* Cr1 F1 Li2 O2 in P-3m1: harmonic phonons (r2SCAN+U, with PBE+U's Born charges) harmonic heat capacity at 298 K by r2SCAN+U 113.4 J/(mol K)
* Ca2 Fe1 Ni1 O6 in R-3: r2SCAN+U, harmonic, at constant volume harmonic heat capacity at 298 K by r2SCAN+U 204 J/(mol K)
* layered lithium cobalt oxide (LiCoO2) in R-3m, element: Li: r2SCAN+U, harmonic, at constant volume harmonic heat capacity at 298 K by r2SCAN+U 69.2 J/(mol K) [experiment: heat capacity 71.56 J/(mol K) (298.15 K, adiabatic calorimetry)]